Computed values

[r²SCAN] Pd3CdH (Pm-3m, cubic): volume per atom = 13 A^3/atom
[r2SCAN+rVV10] L21 NbRu2Al, +0.5% [111] uniaxial strain: volume per atom = 15 A^3/atom [lab value: unstrained NbRu2Al (Fm-3m): volume = 14.43 Å³/atom (diffraction)]
[HSE06 with spin–orbit coupling] Mg4TiN4 (P-1), electrons: Seebeck coefficient at 600 K and a carrier concentration of 1e+18 cm⁻³ = -490 μV K⁻¹, Seebeck coefficient at 600 K and a carrier concentration of 1e+19 cm⁻³ = -294 μV K⁻¹, Seebeck coefficient at 600 K and a carrier concentration of 1e+20 cm⁻³ = -122 μV K⁻¹
[HSE] Cd2Zr3O8 (C2/m), +1% biaxial strain in the (010) plane: largest O–ligand distance in the first coordination shell = 2.402 angstrom, strain along the (010) plane normal = -0.562 %
[r²SCAN] V2CuSn (P4/mmm): largest atom-resolved magnetic moment = 1.30 Bohr magnetons, spontaneous magnetization = 0.00 T, abs(P(E_F)) = 0.00 %
[r²SCAN] Ba2PbO3 (P-1, triclinic), for T = 300 K: lattice thermal conductivity along the a axis = 1.7 W/mK, lattice thermal conductivity along [010] = 2.1 W/mK, c-axis lattice thermal conductivity = 1.9 W/mK
[r2SCAN+U+rVV10 shifted to the HSE06 gap] Tl2FeCl2F2 (C2/m): long-wavelength index of refraction = 1.99, electronic part of the relative permittivity (ε_el) = 3.97, refractive index at a wavelength of 589 nm = 2.05, zero-frequency electronic birefringence Δn(0) = 0.039, double refraction for 589 nm light = 0.050, constringence = 22
[HSE] Ni2In (Fd-3m, cubic) (remark: without LO-TO splitting): highest-frequency Γ mode without LO–TO splitting = 327 1/cm
[r²SCAN] PtGa (P63/mmc, hexagonal): interband contribution to ε_2 at 3 eV = 12, interband contribution to ε_2 at 5 eV = 10
[r²SCAN] TmMoO4F (P21/c, monoclinic): formation energy per atom = -3.1 eV/atom
[r2SCAN+rVV10] CsRb2Au3Sb2 (R-3m): distance between the nearest gold and antimony atoms = 2.66 angstrom, smallest rubidium–rubidium separation d_min = 3.51 angstrom, distance between the nearest cesium and gold atoms = 4.10 angstrom
[r2SCAN+rVV10] NbH10C4OS2Cl3 (P1): elastic constant C24 = -0.5 GPa, elastic constant C25 = 0.0 GPa, elastic constant C26 = 1.2 GPa, elastic constant C34 = -1.4 GPa, elastic constant C35 = -0.9 GPa, elastic constant C36 = -0.2 GPa